Computed values

[DFT (r2SCAN)] cubic CdTe, +2.4% biaxial strain in the (001) plane: effective mass of electrons = 0.09 m_0; vs experiment: unstrained CdTe (F-43m): electron mass = 0.11 m_e (298 K)
[DFT (PBE)] LuIn3Cl6 (R3): net magnetization = 0.00 μB per atom
[DFT (r2SCAN)] BaHfF6 (Cmme): calculated density = 6.01 g/cm^3, formation energy ΔEcp relative to the most competing phases = 9 meV per atom, E_coh = 5.89 eV atom⁻¹
[DFT (PBEsol)] Cs3LiF4 (Pm-3m): ⟨ε∞⟩ = 2.332, long-wavelength refractive index n∞ averaged over polarisation directions = 1.527, optical anisotropy Δn (ne − no) = 0.000
[an estimate of Ce³⁺'s light (PBEsol ΔSCF and a learned potential's force constants, scaled to measurement)] YOF (P21/c): predicted energy of the 5d–4f luminescence of Ce³⁺ = 3.38 eV
[DFT (r2SCAN)] CsRbS2 (Imm2): net magnetization = 0.00 μB per atom
[DFT (PBE)] ScAlN2 (P3m1): min. optical phonon freq. at Γ (imag. as negative) = 203.0 cm-1, ⟨ε∞⟩ = 5.858, long-wavelength refractive index n∞ averaged over polarisation directions = 2.420, optical anisotropy Δn (ne − no) = -0.008
[DFT (PBEsol)] Zr6RuSb2 (P-62m): line resistivity at 8 nm linewidth and 300 K (square cross-section) = 62.2 μΩ·cm
[DFT (r2SCAN)] ZrSiS (P4/nmm): room-temperature resistivity = 19.3 μΩ·cm; vs experiment: resistivity = 15 μΩ cm (tetragonal layered, single crystal, in the basal plane, 300 K, electrical transport)
[WC] Zr3V (Fm-3m): net magnetization = 0.45 μB per atom
[DFT (PBE)] ThNi (Pnma): formation energy from the elements = -0.44 eV atom⁻¹
[PET-OMat-S (machine-learned potential)] B2NP (P3m1): volume per atom = 8.8 Å^3/atom